Computed values

Task: estimate the r2SCAN+rVV10 result for C3 S8 in P1̄ (remark: no self-trapped carrier was found).
Answer: EST (hole) 0.00 eV

Task: estimate the r²SCAN result for Ba3Mo2As4 in F-43m.
Answer: theoretical density 4.65 g/cm3, E_hull (compound itself excluded from the hull) 149 meV/atom and cohesive energy of the solid 4.03 eV/atom

Task: estimate the MEAM (force field) result for Co1 Fe3 Mn2 in P4/mmm.
Answer: softest optical mode frequency at q = 0 (negative if unstable) 74.09 cm⁻¹

Task: estimate the PBE0 result for a defect pair of W replacing Hf and a native O interstitial (W_Hf–Oᵢ) in baddeleyite-type HfO₂.
Answer: (0/−) level relative to the valence band maximum 3.68 eV

Q: What does r²SCAN give for 2H-CuAlO₂ (at 12 GPa) (remark: without LO-TO splitting)?
A: The ω_max(Γ) is 915 cm⁻¹.
As measured, CuAlO2 (delafossite, R-3m) at ambient pressure has a highest zone-centre phonon of 767 cm⁻¹ (powder, Raman spectroscopy).

Q: What does r2SCAN+rVV10 give for rhombohedral LaFeO₃ in R3̄c (-2.4% biaxial strain in the (0001) plane)?
A: The volume per atom is 11.7 A^3/atom.
When unstrained LaFeO3 (Pnma) is measured, the volume is 12.11 Å³/atom (diffraction).

Task: estimate the r²SCAN result for Bi1 Ca1 O6 Te1 in P3̄1c.
Answer: unsigned quadrupole coupling constant (QCC) of O 6.30 MHz and highest NQR transition frequency for O 1.68 MHz

Q: What does r²SCAN give for C2 Nb3 Sn2 Zr1 in P3m1?
A: The number of electrons in occupied 5p states per Sn atom is 2.7, the centre of gravity of the occupied Sn 5p states with respect to the Fermi energy is -3.52 eV, the number of electrons in occupied 2p states per C atom is 3.2 and the centre of gravity of the occupied C 2p states with respect to the Fermi energy is -4.39 eV.

Q: What does r²SCAN give for Ag3 Ca4 Mg1 in P4/mmm?
A: The unsigned quadrupole coupling constant (QCC) of Mg is 0.698 MHz and the highest NQR transition frequency for Mg is 0.210 MHz.

Task: estimate the r2SCAN+rVV10 result for AgAlSe2 in P42/m (at 300 K).
Answer: cutoff frequency for 50% of the phonon heat transport 66 cm⁻¹ and cutoff frequency for 90% of the phonon heat transport 149 cm⁻¹

Task: estimate the rVV10 result for C₁₆H₁₁ClO in P1 (remark: doubtful).
Answer: me* 6.22 m₀

Task: estimate the r2SCAN with HSE06 band edges result for a Ti-on-Li antisite defect (Ti_Li) in Cs3 Li1 O16 Ti7 in P1 (in the growth that favours it most) (remark: further charges may be stable).
Answer: ΔEf(q = +3) with the Fermi energy at the VBM -12.03 eV and ΔEf(q = +2) with the Fermi energy at the VBM -8.38 eV

Q: What does HSE06+SOC give for electrons in In2GeTe in I-42d?
A: The Seebeck coefficient α for a doping density of 1e+18/cm³ at 600 K is -176 μV/K and the Seebeck coefficient α for a doping density of 1e+19/cm³ at 600 K is -68 μV/K.

Task: estimate the r2SCAN+SOC result for Al3 Hf2 Os1 in P6₃/mmc.
Answer: volume per atom 16.6 A^3/atom

Task: estimate the PBEsol result for As1 Ga2 In1 N2 in P3m1.
Answer: bulk modulus B 109 GPa

Task: estimate the r²SCAN result for MoCu2Al in P2/m (on the lattice of TiCu2Al).
Answer: density of electronic states g(E) within roughly 0.2 eV on either side of the Fermi level 0.500 states/eV per atom, Drude plasma energy ħω_p averaged over directions 4.429 eV and directionally averaged resistivity–mean free path product 12.48 10⁻¹⁶ Ω m²